First-principles data

alpha-B$_{6}$O
functional: RPBE
shear modulus (isotropic average): 203 GPa
polycrystalline Young's modulus E: 466 GPa
isotropic Poisson ratio ν: 0.145
C$_{11}$: 566 GPa
C$_{12}$: 117 GPa
C$_{13}$: 45.8 GPa
expt.: shear modulus = 203 GPa (ceramic, 298 K, with <1% boron, extrapolated to zero porosity), Young's modulus = 470 GPa (ceramic, 298 K, with <1% boron, extrapolated to zero porosity)

CoCO$_{3}$ in R$\bar{3}$c
functional: vdW-DF2
shear modulus (isotropic average): 47.8 GPa
polycrystalline Young's modulus E: 125 GPa
isotropic Poisson ratio ν: 0.311
C$_{11}$: 211 GPa
C$_{12}$: 102 GPa
C$_{13}$: 67.5 GPa

1T-VSe$_{2}$ in P$\bar{3}$m1
functional: DFT (LDA)
shear modulus (isotropic average): 36.4 GPa
polycrystalline Young's modulus E: 88.9 GPa
isotropic Poisson ratio ν: 0.221
C$_{11}$: 174 GPa
C$_{12}$: 37.3 GPa
C$_{13}$: 27.5 GPa

half-Heusler NbFeSb
functional: rev-vdW-DF2
shear modulus (isotropic average): 81.6 GPa
polycrystalline Young's modulus E: 211 GPa
isotropic Poisson ratio ν: 0.295
C$_{11}$: 320 GPa
C$_{12}$: 97.6 GPa
C$_{13}$: 97.6 GPa

rock-salt NaF
functional: revPBE+D3
shear modulus (isotropic average): 31.4 GPa
polycrystalline Young's modulus E: 76.9 GPa
isotropic Poisson ratio ν: 0.223
C$_{11}$: 104 GPa
C$_{12}$: 17.3 GPa
C$_{13}$: 17.3 GPa
expt.: shear modulus = 30.7 GPa, Young's modulus = 76 GPa, Poisson's ratio = 0.24 (cubic, 293 K, polycrystal average from single-crystal data), C11 = 96.3 GPa (300 K), C12 = 23.8 GPa (NaCl type, single crystal, 300 K, adiabatic)

V2AlC MAX phase in P63/mmc
functional: HSE06+D3
shear modulus (isotropic average): 150 GPa
polycrystalline Young's modulus E: 366 GPa
isotropic Poisson ratio ν: 0.219
C$_{11}$: 391 GPa
C$_{12}$: 116 GPa
C$_{13}$: 139 GPa
expt.: shear modulus = 116 GPa, Young's modulus = 283 GPa (211 MAX phase), Poisson's ratio = 0.2 (211 MAX phase)

bcc Fe in Im-3m
functional: rev-vdW-DF2
shear modulus (isotropic average): 92.4 GPa
polycrystalline Young's modulus E: 242 GPa
isotropic Poisson ratio ν: 0.308
C$_{11}$: 301 GPa
C$_{12}$: 164 GPa
C$_{13}$: 164 GPa
expt.: shear modulus = 82 GPa (α bcc), Young's modulus = 211 GPa (electrolytic iron), Poisson's ratio = 0.293 (bcc), C11 = 226 GPa (α, 298 K), C12 = 136 GPa (bcc, single crystal, 300 K, adiabatic)

Li in Im-3m
functional: r2SCAN+rVV10
shear modulus (isotropic average): 4.55 GPa
polycrystalline Young's modulus E: 12.2 GPa
isotropic Poisson ratio ν: 0.344
C$_{11}$: 14.4 GPa
C$_{12}$: 12.5 GPa
C$_{13}$: 12.5 GPa
expt.: shear modulus = 4.3 GPa (bcc), Young's modulus = 11.47 GPa (bcc, 83 K), Poisson's ratio = 0.3734 (cubic, 298 K), C11 = 13.5 GPa (bcc, 298 K), C12 = 11.4 GPa (300 K)

rhombohedral Sb$_{2}$Te$_{3}$
functional: DFT-r2SCAN
shear modulus (isotropic average): 14.6 GPa
polycrystalline Young's modulus E: 35.6 GPa
isotropic Poisson ratio ν: 0.222
C$_{11}$: 68.4 GPa
C$_{12}$: 16.9 GPa
C$_{13}$: 10.6 GPa
expt.: shear modulus = 18 GPa (polycrystal, 300 K, resonant ultrasound), Young's modulus = 45 GPa (polycrystal, 300 K, resonant ultrasound)

GaP
functional: rVV10
shear modulus (isotropic average): 50.0 GPa
polycrystalline Young's modulus E: 123 GPa
isotropic Poisson ratio ν: 0.226
C$_{11}$: 122 GPa
C$_{12}$: 51.2 GPa
C$_{13}$: 51.2 GPa
expt.: shear modulus = 56 GPa (polycrystal, 298 K), Young's modulus = 140 GPa, Poisson's ratio = 0.31 (single crystal), C11 = 140.5 GPa (zinc blende, 300 K), C12 = 62 GPa (zincblende, 300 K)

HoVO4 in I41/amd
functional: revPBE
shear modulus (isotropic average): 48.7 GPa
polycrystalline Young's modulus E: 129 GPa
isotropic Poisson ratio ν: 0.322
C$_{11}$: 213 GPa
C$_{12}$: 41.3 GPa
C$_{13}$: 79.5 GPa
expt.: C11 = 246.4 GPa

Ca$_{4}$LaO(BO$_{3}$)$_{3}$ in Cm
functional: MS2
shear modulus (isotropic average): 40.8 GPa
polycrystalline Young's modulus E: 108 GPa
isotropic Poisson ratio ν: 0.321
C$_{11}$: 156 GPa
C$_{12}$: 68.2 GPa
C$_{13}$: 81.2 GPa

Mg$_{10}$Si$_{3}$O$_{14}$(OH)$_{4}$ in Pnn2
functional: RPBE
shear modulus (isotropic average): 79.9 GPa
polycrystalline Young's modulus E: 198 GPa
isotropic Poisson ratio ν: 0.237
C$_{11}$: 231 GPa
C$_{12}$: 52.8 GPa
C$_{13}$: 82.0 GPa
expt.: Mg10Si3O14(OH)4 (superhydrous B, Pnnm): shear modulus = 96.99 GPa (Hill average of single-crystal elastic constants), Poisson's ratio = 0.24 (Hill average of single-crystal elastic constants)

garnet-type Co$_{3}$Al$_{2}$Si$_{3}$O$_{12}$
functional: r2SCAN+D4
shear modulus (isotropic average): 97.0 GPa
polycrystalline Young's modulus E: 249 GPa
isotropic Poisson ratio ν: 0.284
C$_{11}$: 326 GPa
C$_{12}$: 125 GPa
C$_{13}$: 125 GPa

CaWO$_{4}$ in I4$_{1}$/a
functional: rev-vdW-DF2
shear modulus (isotropic average): 35.9 GPa
polycrystalline Young's modulus E: 93.8 GPa
isotropic Poisson ratio ν: 0.307
C$_{11}$: 146 GPa
C$_{12}$: 64.5 GPa
C$_{13}$: 46.3 GPa
expt.: shear modulus = 37.41 GPa (tetragonal, 293 K, Hill average of measured adiabatic single-crystal elastic constants), Young's modulus = 96 GPa, Poisson's ratio = 0.299 (tetragonal, 293 K, Hill average of measured adiabatic single-crystal elastic constants), C11 = 146 GPa (tetragonal, single crystal, 298 K), C12 = 62.6 GPa (tetragonal, single crystal, 298 K), C13 = 39.2 GPa (tetragonal, single crystal, 298 K)

scheelite LiYF$_{4}$
functional: DFT-r2SCAN
shear modulus (isotropic average): 34.3 GPa
polycrystalline Young's modulus E: 91.3 GPa
isotropic Poisson ratio ν: 0.332
C$_{11}$: 131 GPa
C$_{12}$: 60.5 GPa
C$_{13}$: 66.9 GPa
expt.: shear modulus = 32 GPa, Young's modulus = 75 GPa, Poisson's ratio = 0.33 (tetragonal), C11 = 121 GPa (single crystal), C12 = 60.9 GPa (single crystal), C13 = 52.6 GPa (ultrasonic)

hawleyite (CdS)
functional: DFT-PBEsol
shear modulus (isotropic average): 17.6 GPa
polycrystalline Young's modulus E: 48.3 GPa
isotropic Poisson ratio ν: 0.369
C$_{11}$: 74.4 GPa
C$_{12}$: 54.9 GPa
C$_{13}$: 54.9 GPa
expt.: CdS (P63mc): Young's modulus = 45 GPa, Poisson's ratio = 0.364 (isotropic average of measured elastic constants); CdS (hexagonal, P63mc): shear modulus = 15 GPa (293 K, polycrystal average from single-crystal data)

NaSi3BO8 in P-1
functional: AM05
shear modulus (isotropic average): 45.5 GPa
polycrystalline Young's modulus E: 111 GPa
isotropic Poisson ratio ν: 0.218
C$_{11}$: 208 GPa
C$_{12}$: 9.0 GPa
C$_{13}$: 44.5 GPa

Ni$_{2}$SiO$_{4}$ spinel
functional: r2SCAN+U
shear modulus (isotropic average): 110 GPa
polycrystalline Young's modulus E: 283 GPa
isotropic Poisson ratio ν: 0.289
C$_{11}$: 373 GPa
C$_{12}$: 150 GPa
C$_{13}$: 150 GPa
expt.: shear modulus = 106 GPa (spinel, single crystal, 298 K), C11 = 366 GPa (single crystal, 293 K, Brillouin spectroscopy), C12 = 155 GPa (spinel, single crystal, 298 K); Ni2SiO4 (olivine, Pnma): Poisson's ratio = 0.29 (single crystal, 298 K, Hill average of single-crystal constants, Brillouin scattering)

Ta$_{4}$AlC$_{3}$ MAX phase
functional: DFT-HSE06
shear modulus (isotropic average): 167 GPa
polycrystalline Young's modulus E: 410 GPa
isotropic Poisson ratio ν: 0.231
C$_{11}$: 483 GPa
C$_{12}$: 161 GPa
C$_{13}$: 153 GPa
expt.: shear modulus = 132 GPa (β, 413 MAX phase), Young's modulus = 324 GPa, Poisson's ratio = 0.23 (β)

monoclinic Ga$_{2}$O$_{3}$
functional: DFT-PBE
shear modulus (isotropic average): 68.8 GPa
polycrystalline Young's modulus E: 180 GPa
isotropic Poisson ratio ν: 0.308
C$_{11}$: 210 GPa
C$_{12}$: 111 GPa
C$_{13}$: 115 GPa
expt.: shear modulus = 88 GPa (β, single crystal), Young's modulus = 209.3 GPa (single crystal, resonant ultrasound spectroscopy), Poisson's ratio = 0.295 (β, Voigt average from measured single-crystal stiffnesses)

α-MoSi2 in I4/mmm
functional: BEEF-vdW
shear modulus (isotropic average): 183 GPa
polycrystalline Young's modulus E: 424 GPa
isotropic Poisson ratio ν: 0.159
C$_{11}$: 395 GPa
C$_{12}$: 113 GPa
C$_{13}$: 87.7 GPa
expt.: shear modulus = 164.8 GPa (tetragonal, sample density 5.991 g/cm3, about 96% dense), Young's modulus = 388.6 GPa (tetragonal, about 96% dense, 6.041 g/cc), Poisson's ratio = 0.15 (single crystal, ultrasonic pulse echo at room temperature), C11 = 410 GPa (C11b, single crystal, 0 K values), C12 = 115 GPa (C11b, single crystal, 0 K values), C13 = 87.5 GPa (C11b, single crystal, 0 K values)

B1 CrN
functional: PBE+D3
shear modulus (isotropic average): 159 GPa
polycrystalline Young's modulus E: 397 GPa
isotropic Poisson ratio ν: 0.250
expt.: Young's modulus = 400 GPa (B1-NaCl); CrN (Fm-3m): Poisson's ratio = 0.22 (film)

A-La$_{2}$O$_{3}$
functional: rVV10
shear modulus (isotropic average): 41.0 GPa
polycrystalline Young's modulus E: 110 GPa
isotropic Poisson ratio ν: 0.342
C$_{11}$: 200 GPa
C$_{12}$: 120 GPa
C$_{13}$: 80.4 GPa